Computed values

1. rhombohedral Pd6Te in R-3m: PET-OMat-S (machine-learned potential) formation energy per atom -0.15 eV/atom
2. triclinic FeGeF6 in P-1, for T = 300 K: r2SCAN+U a-axis κph within one 100 nm crystallite 3.4 W/m·K, b-axis lattice thermal conductivity of a single 100 nm grain 3.4 W/m·K, c-axis κph within one 100 nm crystallite 4.0 W/m·K
3. hexagonal CaGa2Sb2 in P6_3/mmc: r2SCAN+rVV10 volume-specific absorption cross-section σ_abs/V of a small sphere in H₂O (400–700 nm) 5.5 μm²/μm³, volume-specific absorption cross-section σ_abs/V of a small sphere in H₂O (700–1350 nm) 0.68 μm²/μm³
4. orthorhombic MnAu14Ge in Amm2: r2SCAN V/N 17.4 Å³/atom
5. cubic CaPtSi in P2_13: r2SCAN EFG tensor eigenvalue Vzz for Ca 0.74 ×10²¹ V/m², (Vxx − Vyy)/Vzz at the Ca site 0.00, modulus of the calcium nuclear quadrupole coupling e²Qq/h 0.734 MHz, highest zero-field quadrupole resonance frequency of the Ca nuclei 0.157 MHz, EFG tensor eigenvalue Vzz for Si 4.25 ×10²¹ V/m², (Vxx − Vyy)/Vzz at the Si site 0.00
6. orthorhombic CuAsO3 in Pmma: r2SCAN+rVV10 As–O nearest-neighbor distance 1.68 Å, Cu–O nearest-neighbor distance 2.00 Å
7. hexagonal CsNiI3 in P6_3/mmc, for T = 300 K: r2SCAN+U+rVV10 median heat-carrier speed in the least thermally conductive direction 1.0 km/s, median lifetime of heat-carrying phonons along the direction of lowest thermal conductivity 7.8 ps
8. stannite-type CuZn2GaSe4, hole-type charge carriers: r2SCAN + SOC (remark: The undoped crystal's own electrons and holes change the coefficient by 10 μV/K or more up to 10¹⁸ per cm³ at 900 K, and the second set's often at heavier doping and lower temperature too. Those values hang on the gap, and on giving electrons and holes the same relaxation time. r2SCAN usually makes a gap too narrow. HSE06 gives these bands a gap of 1.73 eV) Seebeck coefficient (1e+18 cm⁻³ doping, 900 K) 687 uV/K, Seebeck coefficient (1e+19 cm⁻³ doping, 900 K) 539 uV/K, Seebeck coefficient (1e+20 cm⁻³ doping, 900 K) 345 uV/K, Seebeck coefficient (1e+21 cm⁻³ doping, 900 K) 171 uV/K
9. monoclinic Mn4Pd5Pt in C2/m: r2SCAN C11 264 GPa, C12 114 GPa, C13 89.2 GPa, C22 214 GPa, C23 126 GPa, C33 266 GPa
10. cubic Nb3Cr3N in Fd-3m: PBEsol bulk modulus 262 GPa
11. tetragonal SrRhPd2B in P4/mmm: r2SCAN theoretical electronic band gap 0.00 eV
12. orthorhombic Dy2ThSi4 in Immm: r2SCAN formation energy per atom -0.80 eV/atom
13. orthorhombic Hg3GeTe5 in C222_1: G0W0 with spin-orbit coupling theoretical electronic band gap 0.69 eV
14. tetragonal Sr4SnS5 in I4: r2SCAN+rVV10 and r2SCAN (remark: signs depend on the cell's orientation) e14 coefficient 0.12 C/m2, e15 coefficient -0.10 C/m2, e31 coefficient -0.04 C/m2, e33 coefficient -0.18 C/m2
15. tetragonal Nb4V3Rh in P4/mmm: r2SCAN density of states at the Fermi level 0.88 per eV per atom
16. triclinic C10H16N2O7 in P1: r2SCAN+rVV10 E_hull 149 meV atom⁻¹, cohesive energy of the solid 4.66 eV/atom, volumetric mass density 1.49 g/cc
17. cubic RhSn2 in Fm-3m: PET-MAD-S 1.6 (machine-learned potential) lowest ω_opt(Γ) (< 0 if imaginary) 145.2 1/cm
18. Sr2SBr2 in R-3m: HSE06+BSE binding energy Eb of the lowest-energy direct exciton 0.870 eV, EX (lowest bright state) 4.223 eV, n(589 nm) with excitonic effects 2.064
19. hexagonal ScRh2In in P6_3/mmc: r2SCAN ρph(300 K) along the best-conducting direction (r2SCAN, SOC-corrected where applicable) 55.80 uOhm cm
20. rhombohedral HgSnBi2 in R-3m: r2SCAN+rVV10 density of states at the Fermi level 0.55 per eV per atom
21. BaSr2Cr2O8 in C2: r2SCAN + SOC spin part of the magnetisation 0.13 T
22. hexagonal Zr2AlN in P6_3/mmc: r2SCAN bare conduction-electron plasma energy Ep 4.08 eV, lowest of the three principal unscreened plasma energies 3.68 eV, first (lowest) plasmon energy 15.02 eV, solar absorptance αs (opaque) 46 %, T_lum (film thickness 10 nm) 21 %, hyperbolic bandwidth 0.00 eV
23. monoclinic Sr6Sb2AsP in P2_1/c: r2SCAN+rVV10 shifted to the HSE06 gap theoretical absorption threshold measured from the band-gap energy 0.14 eV, lowest photon energy with direct absorption coefficient α_dir ≥ 10 μm⁻¹ 2.20 eV, α_dir(589 nm) 5.3 per μm, ideal solar cell efficiency for a 0.5 μm thick absorber with direct absorption only 26.5 %
24. tetragonal Rb3MnBr7 in P4/mbm: r2SCAN+U+rVV10 V/N 33.4 Å³/atom
25. rhombohedral Co2AuSn4 in R-3m, at 10 GPa: PET-OMat-S (machine-learned potential) V/N 18.3 Å³/atom
26. Hf2TiN3 in P63/mmc: r2SCAN net magnetic moment μ 0.00 μB/atom
27. tetragonal CdAl2GeAs4 in I-4: r2SCAN+rVV10 V/N 23.8 Å³/atom
28. diamond(100) with a HfCo overlayer: r2SCAN specific interfacial energy 3.21 J m-2
29. hexagonal Fe3In in P6_3/mmc: SevenNet-0 (machine-learned potential) C44 32.58 GPa, ν (Hill average) 0.384, speed of sound (longitudinal, polycrystalline) 4.002 km/s, transverse sound velocity vt of the polycrystalline aggregate 1.736 km/s, Debye temperature from elastic constants 240.5 K
30. rhombohedral YbCuAl2 in R-3m: r2SCAN volume-specific absorption cross-section σ_abs/V of a small sphere in H₂O (400–700 nm) 18 μm²/μm³, volume-specific absorption cross-section σ_abs/V of a small sphere in H₂O (700–1350 nm) 4.3 μm²/μm³
31. (001)-oriented orthorhombic HoMnSi surface in Pnma, outermost layer Ho, subsurface Si: r2SCAN (remark: 4f moments left out) site-projected magnetic moment of the outermost Mn atoms 3.97 μB
32. orthorhombic VPd3 in Pmmn: r2SCAN V/N 14.5 Å³/atom [experiment: VPd3 (I4/mmm): volume 14.34 Å³/atom (diffraction)]